First-principles data

La6RhZn2 (#189) was studied in r2SCAN, where its energy above the hull (EAH) equals 47 meV/atom, its atomization energy per atom equals 3.88 eV per atom, its density of states at the Fermi energy equals 1.04 per eV per atom, its bare linear specific-heat coefficient γ_b equals 22.14 mJ/(mol K²) and its calculated density equals 6.76 g/cm3.
Within r2SCAN, harmonic, at constant volume, cubic pyrochlore Y2Ge2O7 is found to have a C_v (r2SCAN, harmonic, T = 298 K) of 202 J/(mol K).
La2Ru3Ga9 (#63) was studied in r2SCAN, where its energy above the hull (EAH) equals 26 meV/atom, its atomization energy per atom equals 4.30 eV per atom, its density of states at the Fermi energy equals 0.49 per eV per atom, its bare linear specific-heat coefficient γ_b equals 16.2 mJ/(mol K²) and its calculated density equals 8.16 g/cm3.
Within r2SCAN, Sc4As3Te (#65) is found to have an energy above the hull (EAH) of 36 meV/atom, an atomization energy per atom of 4.92 eV per atom, a density of states at the Fermi energy of 0.27 per eV per atom, a bare linear specific-heat coefficient γ_b of 5.04 mJ/(mol K²), a calculated density of 5.10 g/cm3 and a formation enthalpy with spin-orbit coupling of -1.542 eV per atom.
CuZnGa3 (#12) was studied in r2SCAN, where its energy above the hull (EAH) equals 107 meV/atom, its atomization energy per atom equals 2.73 eV per atom, its density of states at the Fermi energy equals 0.32 per eV per atom, its bare linear specific-heat coefficient γ_b equals 3.80 mJ/(mol K²) and its calculated density equals 6.83 g/cm3.
V3MoO6 (R3) was studied in r2SCAN+U, where its vibrational entropy at 100 K equals 29 J/(mol K), its vibrational entropy at 200 K equals 100 J/(mol K), its vibrational entropy at 298 K equals 167 J/(mol K), its vibrational entropy at 600 K equals 317 J/(mol K) and its vibrational entropy at 1000 K equals 439 J/(mol K).
Within r2SCAN, harmonic, at constant volume, LiO2 (#194) is found to have a C_v (r2SCAN, harmonic, T = 298 K) of 57.6 J/(mol K).
As measured, BaSeO3 (P21/m) has a standard entropy of 145.6 J/(mol K) (single crystal, 298 K, derived from solubility and formation enthalpy). Within PET-OMAD-S (machine-learned potential), BaSeO3 (#11) is found to have a wavenumber of the lowest-lying optical phonon at the Brillouin zone centre (negative if imaginary) of 64.63 cm⁻¹, a linear CTE α_avg (300 K) of 26.48 ppm/K, an overall Grueneisen parameter (T = 300 K) of 1.761, a constant-pressure heat capacity (Cp) at 300 K of 105.75 J/(mol K) and a standard entropy at 298.15 K of 141.60 J/(mol K).
Nb2CS2 (#166) was studied in PBEsol+DMFT, where its linear specific heat coefficient γ equals 3.775 mJ/(mol K²).
Ti5Ga3S (P63/mcm) was studied in r2SCAN, where its energy above the hull (EAH) equals 8 meV/atom, its atomization energy per atom equals 4.64 eV per atom, its density of states at the Fermi energy equals 0.57 per eV per atom, its bare linear specific-heat coefficient γ_b equals 12.06 mJ/(mol K²) and its calculated density equals 5.62 g/cm3.
LaCuAgSn2 (I-4m2) was studied in r2SCAN, where its energy above the hull (EAH) equals 39 meV/atom, its atomization energy per atom equals 3.89 eV per atom, its density of states at the Fermi energy equals 0.28 per eV per atom, its bare linear specific-heat coefficient γ_b equals 3.30 mJ/(mol K²), its calculated density equals 7.81 g/cm3 and its formation enthalpy with spin-orbit coupling equals -0.450 eV per atom.
Within PBEsol+DMFT, Sc4Co2NiZn (#166) (+1.5% uniaxial strain along [1-100]) is found to have a linear specific heat coefficient γ of 20.368 mJ/(mol K²).
Within r2SCAN, ZrPd2Al3 (#191) is found to have an energy above the hull (EAH) of 73 meV/atom, an atomization energy per atom of 4.88 eV per atom, a density of states at the Fermi energy of 0.31 per eV per atom, a bare linear specific-heat coefficient γ_b of 4.38 mJ/(mol K²) and a calculated density of 6.49 g/cm3.
Within r2SCAN, Dy3Co6Sn5 (Immm) is found to have an energy above the hull (EAH) of 55 meV/atom, a density of states at the Fermi energy of 0.61 per eV per atom, a bare linear specific-heat coefficient γ_b of 20.3 mJ/(mol K²), a calculated density of 9.21 g/cm3, a total moment (4f moments not included) of 0.00 μB per formula unit and a formation enthalpy with spin-orbit coupling of -0.337 eV per atom.
Within r2SCAN, LaCo2Ge2 (I4/mmm) is found to have a C_v(50 K) of 34.0 J/(mol K), a C_v(100 K) of 78.0 J/(mol K), a C_v(200 K) of 109.0 J/(mol K), a C_v(298 K) of 117.0 J/(mol K), a C_v(600 K) of 123.0 J/(mol K) and a C_v(1000 K) of 124.0 J/(mol K).
Within r2SCAN, Sc3Zn8Al (#160) is found to have an energy above the hull (EAH) of 83 meV/atom, an atomization energy per atom of 2.58 eV per atom, a density of states at the Fermi energy of 0.53 per eV per atom, a bare linear specific-heat coefficient γ_b of 15.0 mJ/(mol K²) and a calculated density of 5.86 g/cm3.
Sc4Cu2AuGa (#166) was studied in r2SCAN, where its energy above the hull (EAH) equals 13 meV/atom, its atomization energy per atom equals 4.30 eV per atom, its density of states at the Fermi energy equals 0.62 per eV per atom, its bare linear specific-heat coefficient γ_b equals 11.68 mJ/(mol K²), its calculated density equals 6.60 g/cm3 and its formation enthalpy with spin-orbit coupling equals -0.547 eV per atom.
Within r2SCAN, La2Pt4Al3 (Cmce) is found to have an energy above the hull (EAH) of 56 meV/atom, an atomization energy per atom of 5.76 eV per atom, a density of states at the Fermi energy of 0.47 per eV per atom, a bare linear specific-heat coefficient γ_b of 10.08 mJ/(mol K²), a calculated density of 11.02 g/cm3 and a formation enthalpy with spin-orbit coupling of -1.140 eV per atom.
TiAgAl2 (P-6m2) was studied in PBEsol, where its wavenumber of the lowest-lying optical phonon at the Brillouin zone centre (negative if imaginary) equals 93.05 cm⁻¹, its linear CTE α_avg (300 K) equals 12.60 ppm/K, its linear thermal expansivity normal to the c-axis at 300 K equals 14.25 ppm/K, its linear expansion coefficient α_∥c at 300 K equals 9.295 ppm/K, its overall Grueneisen parameter (T = 300 K) equals 1.796 and its constant-pressure heat capacity (Cp) at 300 K equals 95.00 J/(mol K).
Within r2SCAN, RuSiP3O11 (#167) is found to have a C_v(50 K) of 30 J/(mol K), a C_v(100 K) of 88 J/(mol K), a C_v(200 K) of 181 J/(mol K), a C_v(298 K) of 242 J/(mol K), a C_v(600 K) of 336 J/(mol K) and a C_v(1000 K) of 373 J/(mol K).
Within r2SCAN+rVV10, HgAsP (P3m1) is found to have a vibrational entropy at 50 K of 44.4 J/(mol K), a vibrational entropy at 100 K of 74.7 J/(mol K), a vibrational entropy at 200 K of 114.3 J/(mol K), a vibrational entropy at 298 K of 141.0 J/(mol K), a vibrational entropy at 600 K of 191.1 J/(mol K) and a vibrational entropy at 1000 K of 228.9 J/(mol K).
Within r2SCAN+rVV10, ilmenite-type TlSbO3 is found to have a C_v(50 K) of 29.5 J/(mol K), a C_v(100 K) of 49.5 J/(mol K), a C_v(200 K) of 79.0 J/(mol K), a C_v(298 K) of 97.0 J/(mol K), a C_v(600 K) of 116.0 J/(mol K) and a C_v(1000 K) of 121.5 J/(mol K).
ErPtSi (#62) was studied in r2SCAN (remark: 4f levels left out), where its energy above the hull (EAH) equals 8 meV/atom, its density of states at the Fermi energy equals 0.39 per eV per atom, its bare linear specific-heat coefficient γ_b equals 2.76 mJ/(mol K²), its calculated density equals 11.92 g/cm3 and its formation enthalpy with spin-orbit coupling equals -1.293 eV per atom.
1T-Ta2CS2 was studied in r2SCAN+rVV10, where its energy above the hull (EAH) equals 14 meV/atom, its atomization energy per atom equals 7.19 eV per atom, its density of states at the Fermi energy equals 0.26 per eV per atom, its bare linear specific-heat coefficient γ_b equals 3.05 mJ/(mol K²), its calculated density equals 9.08 g/cm3 and its formation enthalpy with spin-orbit coupling equals -1.076 eV per atom.
Within r2SCAN, Sr4SnRuO8 (#123) is found to have an energy above the hull (EAH) of 15 meV/atom, an atomization energy per atom of 5.30 eV per atom, a density of states at the Fermi energy of 0.18 per eV per atom, a bare linear specific-heat coefficient γ_b of 6.0 mJ/(mol K²), a calculated density of 5.80 g/cm3 and a formation enthalpy with spin-orbit coupling of -2.483 eV per atom.
Within r2SCAN, SrRhN (P42/mmc) is found to have an energy above the hull (EAH) of 0.0 meV/atom, an atomization energy per atom of 4.67 eV per atom, a density of states at the Fermi energy of 0.36 per eV per atom, a bare linear specific-heat coefficient γ_b of 2.55 mJ/(mol K²) and a calculated density of 6.16 g/cm3.
Within r2SCAN+U, TlNp2F8 (#12) is found to have an energy above the hull (EAH) of 30 meV/atom, a density of states at the Fermi energy of 0.76 per eV per atom, a bare linear specific-heat coefficient γ_b of 19.8 mJ/(mol K²), a calculated density of 7.89 g/cm3 and a Fermi-level DOS including spin-orbit effects of 0.80 per eV per atom.
In the lab, SnNi3 (P63/mmc) shows a Sommerfeld coefficient of 9 mJ/(mol K²) (from the heat capacity, on a polycrystal). Cu3Au-type SnNi3 was studied in PBEsol+DMFT, where its linear specific heat coefficient γ equals 9.136 mJ/(mol K²).
TaVSe4 (#10) was studied in PBEsol+DMFT, where its linear specific heat coefficient γ equals 25.086 mJ/(mol K²).
WAl5 (#182) was studied in r2SCAN, where its C_v(50 K) equals 15.0 J/(mol K), its C_v(100 K) equals 58.8 J/(mol K), its C_v(200 K) equals 111.6 J/(mol K), its C_v(298 K) equals 130.2 J/(mol K), its C_v(600 K) equals 144.6 J/(mol K) and its C_v(1000 K) equals 147.6 J/(mol K).
The (100) surface plane of Ru3Al2B2 (#65) (7.6 Å film) was studied in PBEsol+DMFT, where its linear specific heat coefficient γ equals 11.067 mJ/(mol K²).
Within r2SCAN+rVV10, amorphous Si58Al33Ca9 oxide (remark: a learned potential made the glass) is found to have a vibrational entropy at 300 K of 1.76 k_B per atom and a zero-point energy (ZPE) of 97.4 meV/atom.